Computed values

When the Sr-Cd compound SrCd4 in I4/mmm is calculated with DFT-PBEsol, the crystallographic density Dx is 6.926 g cm⁻³, the mean distance to the closest neighbouring atom is 2.948 Å, the unit-cell parameter a is 4.526 Å, the lattice constant c is 12.57 Å and the average distance from the Cd site to the atoms in its nearest-neighbour shell is 2.858 Å.
We ran DFT-r2SCAN on L12 ScAl3 in Pm-3m and found that its net magnetization is 0.00 μB per atom.
When zinc blende ZnTe is calculated with DFT-PBEsol, the V/N is 27.9 Å^3/atom. Measurements on ZnTe (F-43m) find a volume of 28.22 Å³/atom (diffraction).
We ran DFT-r2SCAN on zinc platinum vanadium oxide (ZnPtV2O8) in Pmma and found that its crystallographic density Dx is 5.55 g cm⁻³, its energy relative to the most stable decomposition products is 55 meV atom⁻¹ and its E_coh per atom is 5.12 eV/atom.
When BAs doped with zinc (10^19.65 cm⁻³) and nitrogen (10^15.4 cm⁻³) and annealed at 700 °C following growth at 900 °C in 10^−1 bar of hydrogen with anion share 0 is calculated with VASP (PBEsol with hybrid band edges), the log10 of the hole concentration in cm⁻³ is 19.65, the acceptor ionization energy EA is 0.0896 eV, the log10 of the compensating charge density in cm⁻³ is 13.11, the log₁₀ of the solubility C_sol in cm⁻³ is 15.78 and the dopant supersaturation is 1.51 eV.
When S1 Se1 Zn2 in P3m1 (P3m1 configuration, 38% heteroatomic pairs) is calculated with DFT-PBE, the V/N is 21.9 Å^3/atom.
When NaH (sodium hydride) in Fm-3m is calculated with HSE06@PBE, the calculated band-gap energy is 4.88 eV.
When H2 P1 Si3 Th3 in P-62m is calculated with DFT-r2SCAN, the ΔHf is -0.71 eV/atom.
When an interstitial H atom in CsSnI3 (cesium tin iodide) in Cmcm is calculated with the study of a defect (r²SCAN+rVV10, against HSE06's band edges), the defect formation energy (DFE) with EF at the center of the band gap, under defect-favoring growth conditions is 1.70 eV.
We ran DFT-r2SCAN on La2Be2O5 in Ima2 and found that its ΔHf is -3.21 eV/atom.
We ran HSE06@PBE on rubidium sodium bromide (Rb3NaBr4) in Pm-3m and found that its calculated band-gap energy is 5.00 eV.
When potassium barium iron oxide (KBaFe2O4) in I-4 is calculated with DFT-r2SCAN, the crystallographic density Dx is 4.82 g cm⁻³ and the E_coh per atom is 4.89 eV/atom.
When CsICl2 (cesium dichloroiodide) in R-3m is calculated with an optimally tuned hybrid (PBE-based, with a spin-orbit correction), the calculated band gap indirectness (E_dir − Eg) from the optimally tuned hybrid is 0.25 eV.
When the W-Ir compound WIr in Pnma is calculated with DFT-PBE, the V/N is 15.2 Å^3/atom. In the lab, WIr (Pmma) shows a volume of 14.78 Å³/atom (diffraction).
We ran DFT-r2SCAN on Ge1 Li1 Na1 O3 in Pc and found that its ΔHf is -2.01 eV/atom.
When α-Sn in Fd-3m is calculated with DFT (LDA), the electronic DOS in a window of about ±0.4 eV centered on the Fermi energy is 0.079 states/eV per atom.
We ran DFT-r2SCAN on gadolinium ytterbium oxide (GdYb4O5) in I4/mmm and found that its net magnetization is 0.00 μB per atom.
We ran RPBE on silver subfluoride (Ag2F) in P-3m1 (+1% uniaxial strain along [1-100]) and found that its V/N is 16.7 Å^3/atom. In experiments on unstrained Ag2F (P-3m1), the volume is 14.56 Å³/atom (diffraction).
When Al1 B1 P2 in P-4m2 (-2.25% isotropic strain within the (110) plane) is calculated with DFT-PBEsol, the lowest q = 0 optical phonon frequency ν_opt (minus sign if imaginary) is 170.0 1/cm.
When the Hf-Ir-Pt-Sn compound Hf3Ir2Pt13Sn2 in P4/mmm is calculated with DFT-PBE, the V/N is 16.4 Å^3/atom.
When As3 Nb2 P1(010) surface in Cm (thickness t = 8.3 Å) is calculated with optB86b-vdW (remark: doubtful), the vacuum work function is 4.67 eV.
When LuGeF7 in P21/c is calculated with DFT-HSE06, the calculated band-gap energy is 8.37 eV.
When the Cu-Al compound CuAl in R-3m is calculated with r²SCAN+rVV10 (remark: doubtful), the ⟨vF⟩ is 8.062 10⁵ m/s.
When the Mg-Ga compound MgGa in I4_1/a is calculated with DFT-PBE, the crystallographic density Dx is 3.96 g cm⁻³, the energy relative to the most stable decomposition products is -22 meV atom⁻¹, the E_coh per atom is 2.21 eV/atom and the N(EF) is 0.36 per eV per atom.
When rubidium iron chloride (Rb3Fe3Cl13) in P2 is calculated with r²SCAN+rVV10 (remark: the magnetic order is undecided), the largest atomic magnetic moment is 3.81 Bohr magnetons, the saturation magnetisation μ_0M_s is 0.08 T and the energy of the lowest non-ferromagnetic order relative to the ferromagnetic state is -1 meV per magnetic atom.
When mercury rhenium oxide (Hg3ReO6) in P-1 is calculated with r²SCAN+rVV10, the V/N is 18.6 Å^3/atom.
We ran DFT-r2SCAN on Eu2SiO4 in C2/m and found that its ΔHf is -3.21 eV/atom.
When the Th-Pb compound Th2Pb in I4/mcm is calculated with DFT-PBEsol, the ωln including spin–orbit interaction is 8.5 meV and the λ × mean-squared phonon energy with spin-orbit interaction is 30 meV².
When CoO in P63/mmc is calculated with r²SCAN+U, the crystallographic density Dx is 6.40 g cm⁻³ and the energy relative to the most stable decomposition products is 106 meV atom⁻¹. Experiment gives CoO (Fm-3m) a density of 6.39 g/cm³ (293 K).
We ran WC on MgSiN2 (magnesium silicon nitride) in P3m1 (under 3 GPa) and found that its calculated min. direct gap is 1.655 eV. Experimentally, MgSiN2 (Pna21) has a smallest direct gap of 6.35 eV (film, optical transmittance).
We ran rev-vdW-DF2 on Br1 F1 Tl2 in I-4m2 and found that its calculated direct band gap is 1.91 eV.
We ran PBE+D3 on a 2D form of bismuth indium selenide (BiInSe3) in P2_1/m (1-layer slab) and found that its cleavage energy Ecl is 0.35 J/m².